{"compound": "cubic I6NaRb2Sc", "space_group": "Fm-3m", "method": "r2SCAN+rVV10", "volumetric mass density [g cm⁻³]": 4.03, "E_hull (compound itself excluded from the hull) [meV atom⁻¹]": 37, "cohesive energy (E_coh) [eV/atom]": 3.10}
{"compound": "cubic Cl6LiTl2Y", "space_group": "Fm-3m", "method": "r²SCAN", "volumetric mass density [g cm⁻³]": 4.41, "cohesive energy (E_coh) [eV/atom]": 3.73, "measured": "Cl6LiTl2Y (phase not stated): density = 4.58 g/cm³ (single crystal, 1% Ce-doped)"}
{"compound": "orthorhombic B2CaPdRh2", "space_group": "Cmmm", "method": "r²SCAN", "volumetric mass density [g cm⁻³]": 7.79, "E_hull (compound itself excluded from the hull) [meV atom⁻¹]": 80, "cohesive energy (E_coh) [eV/atom]": 5.49, "density of states at the Fermi level [per eV per atom]": 0.41}
{"compound": "orthorhombic copper antimony diselenide", "space_group": "Cmc21", "method": "r2SCAN+rVV10", "volumetric mass density [g cm⁻³]": 5.87, "E_hull (compound itself excluded from the hull) [meV atom⁻¹]": 36, "cohesive energy (E_coh) [eV/atom]": 3.29}
{"compound": "CoCr2O5", "space_group": "C2/c", "method": "GGA-PBE", "volumetric mass density [g cm⁻³]": 5.27, "E_hull (compound itself excluded from the hull) [meV atom⁻¹]": 25, "cohesive energy (E_coh) [eV/atom]": 5.24, "density of states at the Fermi level [per eV per atom]": 0.21}
{"compound": "NaLiSi", "space_group": "P4/nmm", "method": "GGA-PBE", "volumetric mass density [g cm⁻³]": 1.43, "E_hull (compound itself excluded from the hull) [meV atom⁻¹]": 178, "cohesive energy (E_coh) [eV/atom]": 2.37, "density of states at the Fermi level [per eV per atom]": 0.36}
{"compound": "Ni4B3", "space_group": "Pnma", "method": "r²SCAN", "volumetric mass density [g cm⁻³]": 7.72, "E_hull (compound itself excluded from the hull) [meV atom⁻¹]": -19, "cohesive energy (E_coh) [eV/atom]": 5.59, "density of states at the Fermi level [per eV per atom]": 0.39, "measured": "density = 7.55 g/cm³ (o-Ni4B3, orthorhombic)"}
{"compound": "CeNi2Sb2", "space_group": "I4/mmm", "method": "r²SCAN", "volumetric mass density [g cm⁻³]": 8.23, "E_hull (compound itself excluded from the hull) [meV atom⁻¹]": 55, "cohesive energy (E_coh) [eV/atom]": 4.31, "density of states at the Fermi level [per eV per atom]": 0.40}
{"compound": "hexagonal CaHg2", "space_group": "P6/mmm", "method": "r²SCAN", "volumetric mass density [g cm⁻³]": 9.560, "mean nearest-neighbour distance [Å]": 3.029, "length of lattice vector a [Å]": 4.943, "unit-cell edge length c [Å]": 3.623, "average Ca-site bond length (14 nearest neighbors) [Å]": 3.415, "measured": "a = 4.887, c = 3.573 Å (cell quoted from ICSD entry 58901)"}
{"compound": "Y5Ni2Pb", "space_group": "Cmcm", "method": "r²SCAN", "volumetric mass density [g cm⁻³]": 6.31, "E_hull (compound itself excluded from the hull) [meV atom⁻¹]": 153, "cohesive energy (E_coh) [eV/atom]": 4.39, "density of states at the Fermi level [per eV per atom]": 0.99}
{"compound": "cubic Cl3LiRa", "space_group": "Pm-3m", "method": "r²SCAN", "volumetric mass density [g cm⁻³]": 4.71, "E_hull (compound itself excluded from the hull) [meV atom⁻¹]": 19, "cohesive energy (E_coh) [eV/atom]": 3.93}
{"compound": "monoclinic CuHS", "space_group": "P2/c", "method": "r2SCAN+D4", "volumetric mass density [g cm⁻³]": 3.75, "E_hull (compound itself excluded from the hull) [meV atom⁻¹]": 90}